Simulation summary

DFT-r2SCAN run on SrCu3O3 (No. 65) finished: magnetic moment = 0.00 μB/atom
LDA (VWN) run on infinite-layer LaNiO2, -3% biaxial strain in the (100) plane finished: magnetic moment = 0.00 μB/atom
DFT-r2SCAN run on PtAs (P-3m1) finished: magnetic moment = 0.00 μB/atom
r2SCAN+rVV10 run on Sc2In3PuTe6 (No. 12) finished: magnetic moment = 0.00 μB/atom
r2SCAN+U+rVV10 run on Ca2MnBr6 (No. 12) finished: magnetic moment = 0.00 μB/atom
DFT-r2SCAN run on Zn2MoO5 (No. 33) finished: magnetic moment = 0.00 μB/atom
DFT-r2SCAN run on Fe3RuPd12 (No. 123) finished: magnetic moment = 1.06 μB/atom
mBEEF run on Pd3Co (P63/mmc), +1.5% biaxial strain in the (0001) plane, other dimensions held finished: magnetic moment = 0.79 μB/atom [measured: unstrained Pd3Co (alloy, Fm-3m): saturation moment per atom 0.85 μB (magnetic induction)]
DFT-r2SCAN run on Rb10Au4S (No. 166) finished: magnetic moment = 0.17 μB/atom
DFT-HSE06 run on IrIn2O6 (001) surface (No. 136), 19.7 Å film finished: magnetic moment = 0.22 μB/atom
mTASK run on UNiP2 (P4/nmm) finished: magnetic moment = 0.39 μB/atom
DFT-r2SCAN run on Ga4SnS7 (No. 7) finished: magnetic moment = 0.00 μB/atom
DFT-r2SCAN run on Mn3C (trimanganese carbide) (No. 63) finished: magnetic moment = 0.57 μB/atom
DFT-r2SCAN run on Ba4In2F (No. 139) finished: magnetic moment = 0.00 μB/atom
DFT-r2SCAN run on Zr30In5CBi18 (No. 162) finished: magnetic moment = 0.00 μB/atom
r2SCAN+rVV10 run on Tl3CrNp3Se8 (No. 166) finished: magnetic moment = 0.00 μB/atom